Simulation summary

| Compound | Symmetry | System | Theory | Result | observed |
|---|---|---|---|---|---|
| Ca3Al2P4 | Pnnm | - | r2SCAN shifted to the HSE06 gap | calculated absorption onset energy minus bandgap 0.50 eV; optical absorption edge at 10 μm⁻¹ (direct transitions only) 3.34 eV; direct absorption coefficient at 589 nm 0.63 per μm; ideal solar cell efficiency for a 0.5 μm thick absorber with direct absorption only 13.1 % | - |
| In6NP4As | P3m1 | at 2 GPa | HSE | calculated energy gap 0.2 eV | - |
| Sn4As3 | R-3m | - | GGA-PBEsol | average volume per atom 25 Å³ per atom | volume = 24.76 Å³/atom (diffraction) |
| Rb3PmTb2Se6 | C2/m | - | r2SCAN+rVV10 shifted to the HSE06 gap | refractive index along c* at a wavelength of 589 nm 2.31; n_b(589 nm) 2.47; index of refraction for a-polarized light (589 nm) 2.47 | - |